r²SCAN run on Sc4As3Se [Pm-3m], neutral O interstitial, 32-atom cell finished: N(E) within ~0.4 eV of E_F = 0.194 states/eV per atom
r2SCAN+rVV10 shifted to the HSE06 gap run on ZnTl2Br8 [C2/m] finished: calculated absorption threshold measured from the band-gap energy = 0.13 eV, photon energy at which the direct absorption coefficient reaches 10 μm⁻¹ = 3.17 eV, optical absorption coefficient for vertical transitions at a wavelength of 589 nm = 0.00 per μm, theoretical maximum power conversion efficiency of a 0.5 μm thick solar cell from direct absorption = 13.9 %
r²SCAN run on Zr5Fe2Pt [I4/mcm] finished: formation energy per atom = -0.28 eV atom⁻¹
r²SCAN run on GaAu8Y2 [Immm] finished: real part ε_1 of the complex permittivity for 633 nm light = -9.8, imaginary permittivity ε″ at 633 nm = 19
PBEsol run on NiIrScMg [F-43m] (remark: without LO-TO splitting) finished: ω_max(Γ) = 317 cm^-1
r²SCAN run on PdY2 [Pnma] (remark: metallic, and in good metals electrons carry most of the heat) finished: bulk/shear modulus ratio = 3.14, v_l = 3.84 km/s, transverse elastic wave velocity v_t = 1.82 km/s, average sound velocity = 2.04 km/s, characteristic Debye temperature Θ = 207 K, κ_L,min = 0.48 W/(m K)
r²SCAN run on 1H-CaAlSi [P-6m2] finished: ω_p = 4.3 eV, root-mean-square Fermi velocity = 0.71 ×10⁶ m/s, electron–phonon coupling-weighted log-average phonon energy ħω_log = 11 meV, ħω̄_2 = 16 meV, λ⟨(ħω)²⟩ = 230 meV², phonon energy at 50% of the integrated e-ph coupling strength λ = 8.4 meV
HSE06 run on Zn3TeS2 [Cc], (33-1) surface, ending in Zn2TeS2 over Zn, from the bulk band edges finished: VBM depth below vacuum = 6.10 eV
r²SCAN run on NaRbS [P-6m2] finished: theoretical density = 2.608 g/cm^3, mean nearest-neighbor separation = 2.984 angstrom, unit-cell edge length a = 4.639 angstrom, lattice parameter c = 4.800 angstrom, ⟨d_NN⟩ (Na site, 3-fold coordination) = 2.678 angstrom
GAM run on Au2Sr2PAs [P-6m2], uniaxially strained by +1.2% along [11-20] finished: strain energy per atom = 0.915 meV per atom, uniaxial stress (tension positive) = 1.096 GPa
GW (G0W0 from r2SCAN) run on AlGaSeS [P3m1] finished: calculated minimum vertical band gap = 3.200 eV
r2SCAN+rVV10 run on non-crystalline gallium zinc indium oxide (Ga0.39Zn0.39In0.22O1.305) (remark: a learned potential made the glass) finished: mass per unit volume = 5.68 g/cm^3
HSE06+SOC run on LuOBr [P4/nmm], holes finished: Seebeck coefficient at 900 K and a carrier concentration of 1e+18 cm⁻³ = 742 μV K⁻¹, Seebeck coefficient at 900 K and a carrier concentration of 1e+19 cm⁻³ = 544 μV K⁻¹, Seebeck coefficient at 900 K and a carrier concentration of 1e+20 cm⁻³ = 349 μV K⁻¹, Seebeck coefficient at 900 K and a carrier concentration of 1e+21 cm⁻³ = 168 μV K⁻¹
r2SCAN+SOC run on CdTl3Rb3Br8 [R-3m] finished: spin-splitting energy ΔE (VB) = 0.00 meV, spin-splitting parameter α of the valence band = 0.00 eV Å, conduction-band spin splitting = 0.00 meV, spin-splitting strength α in the conduction band = 0.00 eV Å
r2SCAN+rVV10 run on RuZnRbBr6 [P312] finished: N_v at 300 K = 3.1e+20 cm⁻³, spacing between the uppermost valence band and the next one of like spin = 0.04 eV, E_VBM − E_VBM(opposite spin) = 0.26 eV
r2SCAN+rVV10 with HSE06 band edges run on ZnSe(110)/K2PtS2(011) heterostructure, coincidence cell 2 finished: valence band offset ΔE_v (positive if lower in K2PtS2) = -1.21 eV, conduction band offset ΔE_c (positive if lower in K2PtS2) = -1.28 eV
evGW0@r2SCAN run on In2ZnMg2Se6 [P1] finished: calculated bandgap energy = 2.42 eV
MS1 run on Sn4Pd [Ccce], uniaxially strained by +3% along [100] (remark: doubtful: the cell may not be fully relaxed) finished: atomic volume = 24.0 Å^3/atom [experimental value: unstrained Sn4Pd (Ccce): volume = 23.55 Å³/atom (diffraction)]
HSE06 run on novgorodovaite (Ca2(C2O4)Cl2·2H2O), oxygen monovacancy (V_O), 4h position, fractional coordinates 0, 0.19, 0.5 finished: transition level ε(0/2+) measured from the VBM = 1.53 eV, transition level ε(0/2+) measured down from the CBM = 3.73 eV
r²SCAN run on Al2Cu3PdHf2 [P3m1] finished: bare conduction-electron plasma energy E_p = 3.39 eV, smallest eigenvalue of the unscreened plasma frequency tensor = 2.12 eV, energy of the lowest plasmon mode = 14.54 eV, solar energy absorption of an opaque layer = 49 %, light transmittance τ_v of a 10 nm layer = 26 %, spectral extent of optical hyperbolicity = 0.05 eV
r2SCAN+SOC run on BiSc(BO3)2 [R-3], electrons finished: (S²σ/τ)_max at T = 300 K = 15 ×10¹⁰ W/(m K² s), (S²σ/τ)_max at T = 600 K = 28 ×10¹⁰ W/(m K² s), (S²σ/τ)_max at T = 900 K = 30 ×10¹⁰ W/(m K² s)
r²SCAN run on SnIn4Zn3Ba2 [P-4m2] finished: real part ε_1 of the complex permittivity for 633 nm light = -1.7, imaginary permittivity ε″ at 633 nm = 23
r2SCAN+SOC run on InCuCeS3 [Cmcm] finished: spin-splitting energy ΔE (VB) = 0.00 meV, spin-splitting parameter α of the valence band = 0.00 eV Å, conduction-band spin splitting = 0.00 meV, spin-splitting strength α in the conduction band = 0.00 eV Å
r²SCAN run on V2BiNa3O8 [P2_1/c] finished: formation energy per atom = -2.27 eV atom⁻¹
r2SCAN+rVV10 run on HgK2I3Br [Ama2] finished: distance between the nearest mercury and bromine atoms = 2.76 angstrom, distance between the nearest mercury and iodine atoms = 2.79 angstrom, distance between the nearest potassium and bromine atoms = 3.20 angstrom
r²SCAN run on omega-Hf finished: percentage lattice strain Δa/a at 1% volume dilatation = 0.34, percent expansion of the c axis for 1% volume expansion = 0.31
HISS run on Rh3Cu [I4/mmm] finished: calculated bandgap energy = 0.00 eV
r2SCAN+rVV10 shifted to the HSE06 gap run on Tl2TaRb5As4 [Pnma] finished: calculated absorption threshold measured from the band-gap energy = 0.05 eV, photon energy at which the direct absorption coefficient reaches 10 μm⁻¹ = 2.20 eV, optical absorption coefficient for vertical transitions at a wavelength of 589 nm = 0.00 per μm, theoretical maximum power conversion efficiency of a 0.5 μm thick solar cell from direct absorption = 19.4 %
r²SCAN run on Cu2MnTi3Se8 [R-3m] finished: per-atom electron population of the occupied Se(4p) states = 4.7, barycentre of the filled part of the Se 4p band referenced to the Fermi energy = -3.50 eV
r²SCAN run on ZnAgZr2 [P4/mmm] finished: Zr 4d projected DOS at the Fermi level (states/eV per Zr atom) = 1.29, Ag 4d projected DOS at the Fermi level (states/eV per Ag atom) = 0.083, Zn 3d projected DOS at the Fermi level (states/eV per Zn atom) = 0.021
r²SCAN run on V2SrCs2O7 [C2/c] finished: distance between the nearest vanadium and oxygen atoms = 1.68 angstrom, distance between the nearest strontium and oxygen atoms = 2.50 angstrom, distance between the nearest cesium and oxygen atoms = 3.03 angstrom
HSE06+SOC run on YSbF8 [P21/m], electrons finished: (S²σ/τ)_max at T = 300 K = 3.9 ×10¹⁰ W/(m K² s), (S²σ/τ)_max at T = 600 K = 10 ×10¹⁰ W/(m K² s), (S²σ/τ)_max at T = 900 K = 17 ×10¹⁰ W/(m K² s)